DFT results

We ran r²SCAN on KTeO2F [Cc] and found that its magnetic moment is 0.00 μB per atom.
When a freestanding sheet of TiZrNTe2 [R3m] (3L) is calculated with PBE+D3(BJ), the cleavage energy is 0.64 J/m².
When inverse trirutile Cr2WO6 is calculated with r²SCAN+U+rVV10, the volume is 10.3 Å³ per atom. Experimentally, it has a volume of 10.35 Å³/atom (diffraction).
We ran HSE on K3Ag3Sb2 (potassium silver antimonide) [R-3m] and found that its calculated band gap is 1.66 eV.